DFT results

compound, space group, system, expt., method, electronic heat capacity coefficient γ [mJ/(mol K²)]
trigonal C2 Cr1 Mo3 N2, P3m1, -, -, PBEsol+DMFT, 8.624
tetragonal Ir3 Mg1 V2, P4/mmm, -, -, PBEsol+DMFT, 17.658
orthorhombic Co2 Cu3 Pt1, Amm2, -, -, PBEsol+DMFT, 92.34
orthorhombic Ni1 P1 Ta1, Pnma, -, -, PBEsol+DMFT, 0.861
(100) monoclinic Co2 Cu5 surface, C2/m, thickness t = 8.2 Å, -, PBEsol+DMFT, 108.50
merenskyite (PdTe2), -, -, "Sommerfeld coefficient = 6 mJ/(mol K²) (from 0.4 to 3 K, from the normal state's heat capacity, on a single crystal)", PBEsol+DMFT, 3.579
NbZn2, P6/mmm, -, -, PBEsol+DMFT, 2.754
CrPt5, P4/mmm, -0.5% biaxial strain in the (001) plane, -, PBEsol+DMFT, 24.516
Hf3Zr3PtNi, R3, -, -, PBEsol+DMFT, 24.624
rhombohedral Fe3 Sn2, R-3m, -, -, PBEsol+DMFT, 120.45
tetragonal In2 La1 Pd1 Pt1, P4/nmm, -, -, PBEsol+DMFT, 6.835
tetragonal Rh1 Si2 Ti2, P4/mbm, -, -, PBEsol+DMFT, 9.040
orthorhombic In1 Pd2 Pt3, Fddd, at p = 10 GPa, -, PBEsol+DMFT, 8.232
rhombohedral Li1 Se2 Ti1, R-3m, same cell size and shape as LiCrSe2, -, PBEsol+DMFT, 14.764
tetragonal Hf3 Ni4 V1, P4/mmm, -, -, PBEsol+DMFT, 45.776
hexagonal B2 Co3 Ho1, P6/mmm, -, -, PBEsol+DMFT, 8.568